DFT results

Compound & Symmetry & System & lab value & Theory & Result \\
\hline
NbMoO₂F₄ & Imm2 & - & - & r2SCAN+U & magnetic moment per atom 0.0 μB/atom \\
BaSiN₂ & Cmce & - & - & LDA & magnetic moment per atom 0.0 μB/atom \\
AgAuBr3Cl & Cc & no spin & - & r2SCAN+rVV10 & cell volume per atom 27 Å3/atom \\
Re3S2Br5 & R3 & - & - & r2SCAN+rVV10 & cell volume per atom 29 Å3/atom \\
Ce3Ni2B2N3 & I4/mmm & no spin & - & r2SCAN & bulk modulus K 180 GPa \\
Li₂NiFe₃F₁₂ & Cmm2 & - & - & r2SCAN+U & calculated density 3.91 g/cc; decomposition energy ΔEd (compound minus competing phases) 0 meV/atom \\
K₇Li₄Ca₄Ag₄ & I4/mmm & - & - & r2SCAN & calculated density 1.90 g/cc; decomposition energy ΔEd (compound minus competing phases) 32 meV/atom; cohesive energy 1.79 eV atom⁻¹; DOS at the Fermi level 0.60 per eV per atom \\
rock-salt SrTe & Fm-3m & - & bulk modulus 40 GPa (powder, high-pressure X-ray diffraction) & PBEsol & bulk modulus K 36 GPa \\